{"formula": "rock-salt HfN", "sg": "No. 225", "case": "uniaxially strained by +1% along [001]", "xc": "GGA-PBEsol", "remark": "without LO-TO splitting", "highest Γ-point phonon frequency [cm-1]": 507}
{"formula": "tetragonal GeSi₇", "sg": "No. 115", "case": "biaxially strained by -1% in the (001) plane", "xc": "PET-MAD-S 1.6 (machine-learned potential)", "remark": "without LO-TO splitting", "highest Γ-point phonon frequency [cm-1]": 509}
{"formula": "rhombohedral ScAl₂GaN₄", "sg": "No. 166", "xc": "GGA-PBEsol", "remark": "without LO-TO splitting", "highest Γ-point phonon frequency [cm-1]": 758}
{"formula": "Cs2PtI6", "sg": "Fm-3m", "xc": "GGA-PBEsol", "remark": "without LO-TO splitting", "highest Γ-point phonon frequency [cm-1]": 181, "experiment": "highest zone-centre phonon 180 cm⁻¹ (powder, far-infrared ATR-FTIR)"}